Cu2LaBaAs2 (P-3m1) / r²SCAN / G 45.1 GPa / Young's modulus E 112 GPa / Poisson's ratio (μ) 0.24 / crystallographic density Dx 6.59 g/cm3 / bulk modulus (K) 72.4 GPa / universal elastic anisotropy (AU) 0.09
Rb4MgCdPb2 (C2/m) / r²SCAN / phonon free energy at 50 K 10 meV per atom / phonon free energy at 100 K -2 meV per atom / phonon free energy at 200 K -43 meV per atom / phonon free energy at 298 K -95 meV per atom / phonon free energy at 600 K -301 meV per atom / phonon free energy at 1000 K -635 meV per atom
ZnHg2Be3Se6 (P3m1), using the Be3Hg2ZnS6 cell parameters / MS0 / calculated bandgap energy 0.33 eV
CaSc2HfS6 (R3) / HSE06 / calculated bandgap energy 2.87 eV
SnAgFrCl2F4 (C2), -0.8% (001) biaxial strain / HSE06 / calculated bandgap energy 4.37 eV
MoLiNaO4 (Cmcm) / r²SCAN / modulus of the lithium nuclear quadrupole coupling e²Qq/h 0.197 MHz / highest Li NQR frequency 0.099 MHz / electric field gradient Vzz at Mo 6.10 ×10²¹ V/m² / Mo quadrupolar asymmetry parameter ηQ 0.58 / modulus of the molybdenum nuclear quadrupole coupling e²Qq/h 3.25 MHz / highest Mo NQR frequency 0.921 MHz
Ti2GeWN6 (Pna21) / r²SCAN / crystallographic density Dx 6.67 g/cm3 / crystal binding energy relative to isolated atoms 5.88 eV/atom
Al2Ni4Ti3 (P-3m1) / r²SCAN (remark: metallic, and in good metals electrons carry most of the heat) / Wiedemann–Franz electronic thermal conductivity at 300 K 5.8 W m-1 K-1 / B/G 2.89 / longitudinal wave velocity 6.26 km s⁻¹ / transverse sound velocity 3.04 km s⁻¹ / mean sound velocity vm 3.42 km s⁻¹ / ΘD 434 K / minimum lattice contribution to the thermal conductivity 1.2 W m-1 K-1
AlFeO2Cl2 (Pmm2) / HSE06 / calculated bandgap energy 2.94 eV
GaZn2Sc3 (P4/mmm) / HSEsol / electronic density of states near the Fermi level (within about 0.2 eV) 0.515 states/eV per atom
Ir5Ti3 (Cmmm) / r²SCAN / plasma frequency ωp 3.65 eV / Fermi-surface rms average of vF 4.02 ×10⁵ m/s / resistivity–mean free path product (ρλ) 15.9 ×10⁻¹⁶ Ω m² / lowest plasma frequency ωp 3.53 eV / ωp,max 3.79 eV / electrical resistivity times electron mean free path (ρ·λ) for transport along the best axis 14.6 ×10⁻¹⁶ Ω m²
AlRuMo4N2 (P-6m2) / PBEsol / formation energy -0.22 eV/atom
PtSn2Se6 (R-3), two-dimensional crystal, 2 layers thick / r2SCAN+rVV10 / ⟨dNN⟩ 2.558 Å / thickness excluding van der Waals radii 9.055 Å
NdB (Cmcm) / r²SCAN / incompressibility 58 GPa
Pd (palladium) (Fm-3m) / GFN1-xTB (tight binding) / volume 15.8 Å³ per atom; vs experimental value: volume = 14.75 Å³/atom (diffraction)
Nb3Pt(110) [Pm-3n]/Mg3Nb6O11(11-20) [P-3m1] contact / r2SCAN+rVV10 with HSE06 band edges (remark: this method failed a lab check: a barrier's change between two metals on one substrate) / n-type Schottky barrier 0.520 eV / p-type Schottky barrier 0.662 eV
CoNi3Te8 (C2/m) / r2SCAN+rVV10 / 450 nm reflectance 55 % / 550 nm reflectance 61 % / 633 nm reflectance 63 % / 650 nm reflectance 63 %
Zn2PdLaSi (Imm2) / LDA / electronic density of states near the Fermi level (within about 0.2 eV) 0.527 states/eV per atom
ScCuS2 (P3m1), vanadium incorporated on the scandium sublattice / r2SCAN with HSE06 band edges / number of unpaired electrons (q = 0) 2 / number of unpaired electrons (q = -1) 3
Cu3MgFe2O8 (C2/m), temperature: 300, grain: 20 / Boltzmann equation in r2SCAN+U (remark: without scattering by electrons or spins) / average lattice thermal conductivity at 300 K from the Boltzmann transport equation with r2SCAN+U 17.70 W m-1 K-1 / lattice thermal conductivity along the least conductive direction at 300 K (BTE, r2SCAN+U) 14.80 W m-1 K-1 / κ_lat anisotropy ratio (max/min) at 300 K from BTE calculations using r2SCAN with a Hubbard U correction 1.31 / average lattice thermal conductivity at 300 K for a grain size of 20 nm (r2SCAN+U) 5.37 W m-1 K-1
monoclinic gallium oxide, Zn_Ga-Zn_Ga associate / HSE06 (remark: the host may rearrange around Zn_Ga–Zn_Ga(+1)) / (0/1+) defect level above the top of the valence band 1.00 eV / (0/1+) defect level below the bottom of the conduction band 3.19 eV
CoMnNpP2 (I-4m2) / r²SCAN / volume 14.7 Å³ per atom
Sn2Ir2Ca3 (Pbcm) / r2SCAN+rVV10 / G 35 GPa / Young's modulus E 90 GPa
ordered ZrCuSi0.5Ge0.5P (P-4m2), superlattice, 1/1 stacking / PET-OMAD-S (machine-learned potential) / volume 15.0 Å³ per atom